DFT results

r2SCAN+rVV10 run on Na3LaSb2 (P-3m1) finished: mass density = 4.47 g/cm³, energy above the lowest-energy combination of other phases = 35 meV per atom, cohesive energy (E_coh) = 3.05 eV per atom
DFT (PBE) run on TaNi2Be (#225) finished: calculated band gap = 0.0 eV
r2SCAN meta-GGA run on layered LiRhO2 (R-3m) finished: calculated minimum direct energy gap = 1.867 eV
PET-OMAD-S (machine-learned potential) run on rock-salt KBr (Fm-3m) finished: volume per atom = 35 A^3/atom [experiment: volume = 35.94 Å³/atom (diffraction)]
r2SCAN meta-GGA run on yttrium oxycarbonate (Y2O2(CO3)) (#63), element: O finished: average O 1s screening shift = 2.28 eV
r2SCAN+rVV10 run on zirconium silicon telluride (ZrSiTe) (#129), sheet, 1 layer finished: cleavage energy E_cl = 0.4 J m-2
DFT (PBEsol) run on TaVCN (#187) finished: volume per atom = 11 A^3/atom
r2SCAN+rVV10 run on breithauptite (nickel antimonide) finished: volume per atom = 17 A^3/atom [experiment: volume = 17.22 Å³/atom (diffraction)]
r2SCAN meta-GGA run on Sr3FeO5 (#123) (remark: the magnetic order is undecided) finished: magnetization M = 0.4 μB per atom
DFT (PBEsol) run on Al (Fm-3m) finished: B_0 = 83 GPa [experiment: bulk modulus = 70 GPa]
r2SCAN+rVV10 run on cesium strontium iodide (CsSrI3) (#62) finished: volume per atom = 46 A^3/atom
r2SCAN meta-GGA run on CuPd3O3 (#221) finished: maximum local magnetic moment = 0.48 μB, μ_0M = 0.15 T, abs((N_↑ − N_↓)/(N_↑ + N_↓)) at E_F = 29 %, energy gain of the FM state over the most stable alternative spin configuration = 27.1 meV per magnetic atom
r2SCAN meta-GGA run on Cs2InGaF6 (Fm-3m) finished: energy above the lowest-energy combination of other phases = 34 meV per atom
DFT (PBE) run on BaSrPtO4 (#107) finished: calculated band gap = 0.0 eV
DFT (PBE) run on L12 Fe3Pt finished: magnetization M = 2.1 μB per atom [experiment: saturation moment per atom = 2.2 μB (Cu3Au (L1_2) type, ordered, extrapolated to 0 K, magnetization)]
rSCAN run on Hf2Ge (#140) (remark: doubtful: it includes the strain energy of another functional's geometry) finished: formation energy per atom = -0.7 eV per atom
r2SCAN+D4 run on PN3S2Cl4 (#1) finished: volume per atom = 23 A^3/atom
r2SCANh run on sodium germanate (Na2GeO3) (#12) finished: magnetization M = 0.0 μB per atom
PET-OMAD-S (machine-learned potential) run on Zr3TaC4 (Pm-3m) finished: B_0 = 236 GPa
PET-OMat-S+D3(BJ) (machine-learned potential) run on Al2AsP (P-4m2) finished: direction-averaged lattice contribution to the thermal conductivity at room temperature = 55.01 W m-1 K-1, κ_lat ⊥ c at room temperature = 58.12 W m-1 K-1, c-axis component of the lattice thermal conductivity tensor at room temperature = 48.80 W m-1 K-1, directionally averaged lattice thermal conductivity at room temperature without isotope scattering = 55.01 W m-1 K-1
DFT (PBEsol) run on bcc barium, at 3 GPa (remark: doubtful) finished: linear CTE α_avg (300 K) = -0.652 ppm/K, Grüneisen parameter at room temperature = -0.034 [experiment: Ba (Im-3m) at ambient pressure: linear thermal expansion coefficient = 18 10⁻⁶/K (273 to 373 K), Grüneisen parameter = 0.9 (298 K, approximate)]
DFT (PBEsol) run on hexagonal tungsten carbide, -1.2% uniaxial strain along [0001] finished: volume per atom = 10 A^3/atom [experiment: unstrained WC (P-6m2): volume = 10.38 Å³/atom (diffraction)]
PBEsol with the coupling to phonons run on CaCuSi (#194) finished: Sommerfeld constant γ = 9.45 mJ/(mol K²)
r2SCAN+U run on La2FeAlO6 (#148) finished: mass density = 6.55 g/cm³, energy above the lowest-energy combination of other phases = 21 meV per atom
r2SCAN+rVV10 run on Ca2Mn4As3P (C2/m) finished: mass density = 4.45 g/cm³, energy above the lowest-energy combination of other phases = 3 meV per atom, cohesive energy (E_coh) = 4.03 eV per atom
HSE06@PBE run on LiBSiO4 (#82), +1.6% biaxial strain in the (001) plane finished: calculated band gap = 8.4 eV
HSE06 with spin-orbit coupling run on LaAgCdP2 (P3m1) finished: calculated band gap = 1.1 eV
HSE06 hybrid DFT run on SrZnAsH (#156) finished: formation energy per atom = -0.8 eV per atom
r2SCAN meta-GGA run on Li2CoGe (F-43m) finished: abs((N_↑ − N_↓)/(N_↑ + N_↓)) at E_F = 0.0 %
r2SCAN meta-GGA run on LiCrGeS4 (#74) finished: volume per atom = 18 A^3/atom
DFT (PBE) run on cubic nickel rhodite finished: formation energy per atom = -0.7 eV per atom
DFT (PBE) run on Hf2S3Se, sheet, +3% uniaxial strain in its plane, at right angles to a shortest lattice vector finished: lowest optical-branch frequency at the BZ center (negative for an imaginary mode) = 49.17 cm⁻¹